Calculated properties

Calculations on ordered GeTe$_{0.75}$Se$_{0.25}$ (R3m) with PET-OMAD-S (machine-learned potential) yield a volume of 25.5 Å³ per atom.
With r2SCAN+rVV10, we obtain for Br$_{6}$Na$_{2}$RbTl (R3) a nearest neighbours (Tl–Br) of 2.78 Å, a nearest neighbours (Na–Br) of 2.88 Å and a nearest neighbours (Rb–Br) of 3.28 Å.
With r2SCAN+rVV10, we obtain for KNdSiS4 (P21) a bulk modulus of 28 GPa.
Experiment gives Al5C3N (P63mc) a highest zone-centre phonon of 855 cm⁻¹ (powder, Raman backscattering). With PBEsol, we obtain for Al$_{5}$C$_{3}$N (P6$_{3}$mc) (remark: without LO-TO splitting) a highest zone-center phonon of 864 cm⁻¹.
Calculations on AuCaGePd (P4/nmm) with r²SCAN yield a states at the Fermi level per eV per atom of its element (Ca 3d) of 0.37, a states at the Fermi level per eV per atom of its element (Pd 4d) of 0.38, a states at the Fermi level per eV per atom of its element (Au 5d) of 0.056, a states at the Fermi level per eV per atom of its element (Ge 4s) of 0.039 and a states at the Fermi level per eV per atom of its element (Ge 4p) of 0.60.
With HSE06 + spin-orbit coupling, we obtain for electron carriers in silver aluminum sulfide (R$\bar{3}$m) a Seebeck coefficient at 900 K (doping 1e+18 per cm³) of -646 μV/K, a Seebeck coefficient at 900 K (doping 1e+19 per cm³) of -448 μV/K, a Seebeck coefficient at 900 K (doping 1e+20 per cm³) of -255 μV/K and a Seebeck coefficient at 900 K (doping 1e+21 per cm³) of -97 μV/K.
Calculations on Ag$_{2}$Ba$_{7}$Sr$_{2}$ (Cm) with r²SCAN yield an electrons outside the atoms per formula unit of 0.06.
With r2SCAN+rVV10, we obtain for C12H22BN (P21) a shear modulus of 6.5 GPa, a Young's modulus of 16.5 GPa, a Poisson ratio of 0.26, a density of 1.21 g/cm³, a hydrostatic bulk modulus of 11.4 GPa and a universal anisotropy index of 0.59.
With r²SCAN, we obtain for CuCmOTe (P4/nmm) an electrons per atom (filled shells, O 2p) of 4.8, a band centre from the valence band top (filled shells, O 2p) of -4.65 eV, an electrons per atom (filled shells, Te 5s) of 1.7, a band centre from the valence band top (filled shells, Te 5s) of -11.91 eV, an electrons per atom (filled shells, Te 5p) of 4.7 and a band centre from the valence band top (filled shells, Te 5p) of -3.43 eV.
With r²SCAN, we obtain for BLa$_{2}$Pt$_{6}$Sb (Cm) a quadrupole coupling size (Sb) of 49.1 MHz and a highest NQR line (Sb) of 14.6 MHz.
Calculations on CsCaCuF6 (Imma) with r²SCAN yield an energy above hull of 5 meV/atom, a cohesive energy of 4.20 eV/atom and a density of 3.93 g/cm³.
Calculations on Fm-3m BaF2(111) on Immm Li2PdO2(001) with r2SCAN+rVV10 yield a work of separation of 0.959 J/m², a shortest distance across of 1.84 Å and an interface dipole of -0.211 eV.
Calculations on ordered InSe$_{0.75}$S$_{0.25}$ (Cm) with HSE06+D3(BJ) yield a bulk modulus of 33 GPa.
With HSE06, we obtain for Cs$_{4}$Nb$_{7}$O$_{42}$Ti$_{4}$TlZr$_{7}$ (P1) a computed least direct gap of 4.90 eV, a computed band gap with spin-orbit coupling of 4.86 eV, a density of 4.26 g/cm³ and an energy above competing phases of 42 meV/atom.
With r2SCAN+rVV10, we obtain for amorphous aluminum hafnium oxynitride (Al$_{0.79}$Hf$_{0.21}$O$_{0.705}$N$_{0.6}$) (remark: a learned potential made the glass) a harmonic heat capacity (100 K) of 0.150 J/(g K), a harmonic heat capacity (150 K) of 0.254 J/(g K), a harmonic heat capacity (200 K) of 0.347 J/(g K), a harmonic heat capacity (250 K) of 0.423 J/(g K), a harmonic heat capacity (300 K) of 0.484 J/(g K) and a harmonic heat capacity (400 K) of 0.566 J/(g K).
With r2SCAN+rVV10, we obtain for La6GeSb2Se3 (C2/m) a band centre from the Fermi level (filled shells, Se 4p) of -4.11 eV.
Calculations on a Fe interstitial defect in hafnium oxide (Pca2$_{1}$) with r2SCAN with HSE06 band edges (remark: further charges may be stable) yield a transition level below conduction band (+4/+3) of 5.14 eV, a transition level above valence band (+3/+2) of 2.04 eV, a transition level below conduction band (+3/+2) of 4.04 eV, a transition level above valence band (+2/+1) of 3.01 eV and a transition level below conduction band (+2/+1) of 3.08 eV.
Calculations on SSeTi (R3m) with r2SCAN+rVV10 yield a states at the Fermi level of 0.13 per eV per atom.
With HSE06 + spin-orbit coupling, we obtain for p-type carriers in Ca$_{6}$FNSn$_{2}$ (Fm$\bar{3}$m) a Seebeck coefficient at 300 K (doping 1e+18 per cm³) of 337 μV/K, a Seebeck coefficient at 300 K (doping 1e+19 per cm³) of 159 μV/K and a Seebeck coefficient at 300 K (doping 1e+20 per cm³) of 58 μV/K.
With r²SCAN, we obtain for SrLa14Mg (P4/mmm) a site moments (Sr) of 0.06 μB.
With r2SCAN + spin-orbit coupling, we obtain for p-type carriers in Ba$_{3}$S$_{2}$Se (Immm) a Seebeck coefficient at 900 K (doping 1e+18 per cm³) of 779 μV/K, a Seebeck coefficient at 900 K (doping 1e+19 per cm³) of 581 μV/K, a Seebeck coefficient at 900 K (doping 1e+20 per cm³) of 384 μV/K and a Seebeck coefficient at 900 K (doping 1e+21 per cm³) of 195 μV/K.
With PBEsol, we obtain for AsCuLi$_{2}$ (Cmcm) a volume of 15.5 Å³ per atom.
Calculations on ordered In$_{0.5}$Al$_{0.5}$Sb (R3m) with r2SCAN and r2SCAN+rVV10 yield a largest Pockels coefficient of 4.02 pm/V, a largest n3r of 169 pm/V and a largest n3r over the permittivity along the field of 12.4 pm/V.
With r²SCAN, we obtain for Al$_{6}$LaSc (P$\bar{6}$m2) a unscreened plasma energy of free electrons of 3.83 eV, a least unscreened plasma energy over polarisations of 3.15 eV, a lowest plasmon of 14.04 eV, a sunlight absorbed by an opaque piece of 37 %, a daylight through a 10 nm film of 13 % and a width of hyperbolic range of 0.00 eV.